DFT results

Pr4MnFe3Si4 (P-4m2)
functional: DFT-r2SCAN
formation energy: -0.5 eV atom⁻¹

Sn2Cs3Br9 (No. 156)
functional: DFT-HSE06
calculated smallest direct gap: 1.37 eV

potassium lutetium sulfide (No. 166)
functional: DFT-PBE
V/N: 25 Å3/atom
measured: volume = 24.61 Å³/atom (301 K, diffraction)

spinel cadmium dichromium tetraoxide
functional: PBE0
calculated largest eigenvalue gap in the neighborhood of the Fermi level: 4.715 eV
calculated energy separation between the highest filled and lowest empty states: 4.715 eV
maximum atom-resolved spin moment: 2.943 μ_B